Computed values

r2SCAN+rVV10 run on (001) GeI2Br2 surface (C2/c) finished: surface IP = 6.77 eV
DFT-HSE06 run on titanium sulfide TiS2 (P63mc) finished: calculated Eg = 0.72 eV; vs observed: TiS2 (P-3m1): band gap 0.3 eV (give or take 0.1, an indirect gap, at an unstated temperature, by angle-resolved photoemission, on a nearly stoichiometric sample)
r2SCAN+U run on SrFeAlO4 (I-4) finished: splitting between the top valence band and the next same-spin band = 0.34 eV
DFT-r2SCAN run on intermetallic MgPd5 (C2/m) finished: DOS(EF) = 1.21 per eV per atom